compound, symmetry, functional, remark, result, expt.
LiCdVO4, Pc, DFT (r2SCAN), -, cell volume per atom 14.3 Å³ per atom, -
CuBeGe2SiAs5, P1, DFT (r2SCAN), -, me* 0.23 m_0, -
"GaSb with Mg impurities at 10^16.2 cm⁻³, grown at 700 °C under conditions corresponding to 0.6 on a scale from anion-poor (0) to anion-rich (1)", -, r2SCAN, -, log10 hole carrier concentration (cm-3) 18.42; acceptor depth 0.0102 eV; base-10 logarithm of the compensating charge per cubic centimeter 13; μ − μ_sat -0.926 eV, -
CuTiF6, P4/mmm, r2SCAN+U, -, largest site-resolved magnetic moment 0.75 μB; Js 0.00 T; magnitude of the spin polarisation of the Fermi-level density of states 0.0 %; energy of the lowest non-ferromagnetic order relative to the ferromagnetic state -84 meV per magnetic atom, -
Ta3Al5, P4/mmm, PET-OMat-S (machine-learned potential), without LO-TO splitting, highest optical phonon frequency at Γ 323 cm⁻¹, -
NaCl-type KI, -, DFT (PBEsol), without LO-TO splitting, highest optical phonon frequency at Γ 99 cm⁻¹, "KI (Fm-3m): highest zone-centre phonon = 101 cm⁻¹ (film, far-infrared transmission)"
H20Si17O7F14, P1, r2SCAN+rVV10, -, ΔEf -1.55 eV per atom, -
NiCuAu2, P4/mmm, DFT (r2SCAN), -, cell volume per atom 14.2 Å³ per atom, -
Sb2STe2, C2/m, PBE+D3(BJ), -, cell volume per atom 28.3 Å³ per atom, -
Ti2SbTe, P-3m1, DFT (r2SCAN), -, largest site-resolved magnetic moment 1.34 μB; Js 0.00 T; magnitude of the spin polarisation of the Fermi-level density of states 0.0 %; energy of the lowest non-ferromagnetic order relative to the ferromagnetic state -59 meV per magnetic atom, -
LaCuOSe, P4/nmm, r2SCAN+rVV10, -, theoretical density 6.92 g/cc; ΔE vs. competing phases -48 meV per atom; cohesive energy 5.73 eV per atom, -
PbPtI6, R-3, optB86b-vdW, -, magnetic moment 0.00 μB per atom, -